Computed values

crystal, symmetry, case, method, remark, result, measured
La6Mg23Si, Fm-3m, -, DFT-r2SCAN, -, formation energy -0.18 eV/atom, -
SeTe₅Y₆, C2/m, -, r²SCAN+rVV10, -, formation energy -1.64 eV/atom, -
CsIn4Cl5, C2/m, -, r²SCAN+rVV10, -, hole mass (along b) 0.55 m_e; hole mass (at 15° from [101]) 0.86 m_e; hole mass (at 5° from [10−1]) 1.4 m_e, -
La3Rh8Pd, R-3m, -, DFT-r2SCAN, -, width of hyperbolic range 0.00 eV; mean interband ε2 from 800 to 2500 nm 48, -
Mn2InO5, Pbam, -, r²SCAN+U shifted to the HSE06 gap, -, refractive index at 589 nm (along a) 2.27; refractive index at 589 nm (along b) 2.43; refractive index at 589 nm (along c) 2.45, -
Ca₂LaS₄Sr, P2/m, -, DFT-r2SCAN, -, reflectance (450 nm) 11 %; reflectance (550 nm) 7 %; reflectance (633 nm) 6 %; reflectance (650 nm) 7 %, -
Ag₈Au₂InSb, C2/m, -, DFT-HSE06, -, volume 18.6 Å³/atom, -
AuMgP, P3m1, -, vdW-DF3-opt1, -, density of states within about 0.2 eV of the Fermi level 0.200 states/eV per atom, -
Ga₃RuY₃, C2/m, -, DFT-r2SCAN, -, states at the Fermi level per eV per atom of its element (Y 4d) 0.77; states at the Fermi level per eV per atom of its element (Ru 4d) 0.76; states at the Fermi level per eV per atom of its element (Ga 4s) 0.023; states at the Fermi level per eV per atom of its element (Ga 4p) 0.41, -
rhombohedral boron carbide, -, -, optB86b-vdW, -, elastic constant C33 518 GPa; elastic constant C44 142 GPa; elastic constant C66 190 GPa, -
Ag₂O₆PV, C2/m, -, DFT-r2SCAN, -, shortest distance from V to its first shell of neighbours 1.624 Å; longest distance from V to its first shell of neighbours 1.692 Å, -
WO₂ (tungsten dioxide), Fm-3m, +1% biaxial strain in the (001) plane, DFT (LDA), -, volume 9.6 Å³/atom, unstrained WO2 (P21/c): volume 11.09 Å³/atom (diffraction)
CaMg2N2, P-3m1, "P substituting for N, 1 in 18", MVS, -, calculated widest gap near the Fermi level 2.777 eV; calculated gap between filled and empty levels 2.777 eV, "undoped CaMg2N2 (trigonal P-3m1): band gap 3.2 eV (powder, 300 K, diffuse reflectance)"
SrLa2Cr2O7, I4/mmm, -, r²SCAN+U, -, volume 12.7 Å³/atom, -
Y₃Zr₃FeSb₂, P-62m, random alloy, r²SCAN+rVV10, "The cell didn't keep the structure that is given, since the atoms of one kind of site moved 0.24 Å together, so its values are those of a distorted form", formation energy -0.53 eV/atom, -
CoInO₆Te, P312, -, GW (G0W0@r²SCAN), -, quasiparticle weight at valence top 0.70; quasiparticle weight at conduction bottom 0.81, -
CaO₅SrW, P1, -, DFT-PBEsol, -, volume 15.9 Å³/atom, -
Bi₆O₁₂W, R-3, -, PET-OMat-S (machine-learned potential), without LO-TO splitting, highest zone-center phonon frequency 749 cm-1, -
BaBiPdSn, Cmcm, -, r²SCAN+rVV10, -, elastic constant (C44) 20.4 GPa; elastic constant (C55) 21.0 GPa; elastic constant (C66) 22.4 GPa, -
brownmillerite-type Ca₂GaMnO₅, Pnma, at 600 K, r²SCAN+U, -, cubic forces at classical thermal displacements percent of harmonic 26; four phonon percent of heat carrying phonons scattering 11; tunnelling percent of conductivity 40, -
InLa₁₂Y₃, P4/mmm, -, DFT-r2SCAN, -, shear modulus 19.7 GPa; Young's modulus 47.9 GPa; Poisson ratio 0.22; density 5.82 g/cm³; hydrostatic bulk modulus 28.4 GPa; universal anisotropy index 0.83, -
Ni2InGa2, P-3m1, -, DFT-r2SCAN, -, shear modulus 54.8 GPa; Young's modulus 144 GPa; Poisson ratio 0.31; density 8.17 g/cm³; hydrostatic bulk modulus 125 GPa; universal anisotropy index 0.37, -
LiCuZnHfS4, P222, +2% uniaxial strain along [010], DFT-HSE06, -, mean electron effective mass 0.50 m_e, -
VMo, P4/nmm, 2 + 2 superlattice, DFT-PBEsol, -, formation energy -0.11 eV/atom, -
GeNa₂S₄Th, P2/m, -, DFT-r2SCAN, -, electron density of states mass 1.4 m_e; effective density of conduction states at 300 K 4.3e+19 per cm³; distance to the next conduction band 0.25 eV; hole mass 0.67 m_e; hole density of states mass 1.1 m_e; effective density of valence states at 300 K 2.9e+19 per cm³, -
TlIO₄ (thallium periodate), I4₁/a, -, DFT-r2SCAN, -, shear modulus 8.4 GPa; Young's modulus 22.9 GPa; Poisson ratio 0.36; density 5.93 g/cm³; hydrostatic bulk modulus 26.5 GPa; universal anisotropy index 2.1, -
C₃CdKN₃O₃, Pnma, -, DFT-r2SCAN, -, field gradient Vzz (K) -0.86 ×10²¹ V/m²; field gradient's asymmetry (K) 0.81; quadrupole coupling size (K) 1.25 MHz; highest NQR line (K) 0.690 MHz; field gradient Vzz (Cd) -6.56 ×10²¹ V/m²; field gradient's asymmetry (Cd) 0.92, -
AsBaHHg, P4/nmm, -1.5% biaxial strain in the (001) plane, DFT-r2SCAN, without LO-TO splitting, highest zone-center phonon frequency 780 cm-1, -
NiSi₂Zr₃, Pnma, -, DFT-r2SCAN, -, formation energy -0.84 eV/atom, -
HfS₆Ti, Pm, -, r²SCAN and r²SCAN+rVV10, signs depend on the cell's orientation, Pockels coefficient (r33) 4.43 pm/V; Pockels coefficient (r42) -3.56 pm/V; Pockels coefficient (r51) -1.23 pm/V; Pockels coefficient (r13) -0.92 pm/V; Pockels coefficient (r23) -0.75 pm/V; Pockels coefficient (r62) -0.26 pm/V, -
Ga₂In₂Te₃, R-3m, start: r²SCAN, G0W0@r²SCAN, -, lifetime of electrons at 2 eV by G0W0 10.0 fs; inelastic mean free path of electrons at 2 eV by G0W0 6.9 nm; lifetime of holes at 2 eV by G0W0 8.2 fs; inelastic mean free path of holes at 2 eV by G0W0 5.3 nm; inelastic mean free path of electrons at 5 eV by G0W0 2.0 nm, -
Cs₃S₈Y₃Zr, R-3m, -, r²SCAN+rVV10, -, energy above hull 4 meV/atom; cohesive energy 5.18 eV/atom; density 3.80 g/cm³, -